Calculated properties

crystal & symmetry & case & measured & functional & V/N [Å3/atom] \\
\hline
WFe$_4$Ni & No. 216 & - & - & r2SCAN meta-GGA & 11.9 \\
TlInSeCl6 & I-4 & - & - & DFT-LDA & 24.0 \\
CaZn$_2$O$_3$ & No. 71 & - & - & rigid-ion Morse (force field) & 11.1 \\
Cd$_4$Se$_3$S & No. 31 & - & - & r2SCAN+rVV10 & 27.5 \\
Ni$_2$Sb$_3$Te & No. 6 & - & - & r2SCAN+rVV10 & 21.3 \\
BaCu2In & P63/mmc & - & - & r2SCAN meta-GGA & 25.1 \\
Li$_2$HgBr$_4$ & No. 39 & - & - & HSE06 hybrid DFT & 30.3 \\
CaCl$_2$ (calcium chloride) & No. 166 & - & CaCl2 (Pnnm): volume 28.09 Å³/atom (diffraction) & DFT-LDA & 25.2 \\
Na2MgSiO4 & Pc & - & volume 12.65 Å³/atom (diffraction) & HSE06 hybrid DFT & 12.7 \\
BaMgIn$_3$ & No. 119 & - & - & PBEsol+D3(BJ) & 27.0 \\
LaSc$_2$Ir$_9$ & No. 166 & - & - & r2SCAN meta-GGA & 17.1 \\
CaBiO$_3$ & No. 14 & - & - & r2SCAN+rVV10 & 14.2 \\
RbLaIn$_2$Br$_6$ & No. 146 & - & - & r2SCAN+rVV10 & 38.1 \\
Sc$_3$Si$_2$ & No. 127 & - & - & r2SCAN meta-GGA & 19.4 \\
YScNi$_2$ & No. 225 & - & - & r2SCAN meta-GGA & 17.4 \\
kesterite Cu$_2$ZnGeTe$_4$ & - & 1.5 GPa & - & GGA-PBEsol & 25.9 \\